* cubic double perovskite OsBa2NaO6: r²SCAN magnetic polarization J 0.082 T, spin polarization at EF 97 % [measured: saturation moment per atom 0.02 μB (magnetization)]
* KCo2MnCl8 [R-3]: r2SCAN+U+rVV10 magnetic polarization J 0.081 T, spin polarization at EF -100 %
* monoclinic IrY2Si2 [C2/m, monoclinic]: r²SCAN magnetic polarization J 0.071 T, spin polarization at EF 22 %
* cubic FeCu6GeSe8 [F-43m, cubic]: r²SCAN magnetic polarization J 0.084 T, spin polarization at EF 7 %
* tetragonal PtNi14V [P4/mmm, tetragonal]: r²SCAN magnetic polarization J 0.47 T, spin polarization at EF -72 %
* tetragonal MnZnMg30O32 [P4/mmm, tetragonal]: r2SCAN+U magnetic polarization J 0.097 T
* rhombohedral Al4PtRh2Co [R-3m, rhombohedral]: r²SCAN magnetic polarization J 0.18 T, spin polarization at EF 33 %
* monoclinic Sc4Sb3 [C2/m, monoclinic]: r²SCAN magnetic polarization J 0.098 T, spin polarization at EF 19 %
* Y8ZnAl2 [C2/m]: r²SCAN magnetic polarization J 0.047 T, spin polarization at EF -4 %
* La4ZrSn3 [I4/mcm]: r²SCAN magnetic polarization J 0.11 T, spin polarization at EF -2 %
* cubic FeMoVNb [F-43m, cubic]: r²SCAN magnetic polarization J 0.15 T, spin polarization at EF 13 %
* orthorhombic Pd5Co [Cmmm, orthorhombic]: r²SCAN magnetic polarization J 0.53 T, spin polarization at EF -53 %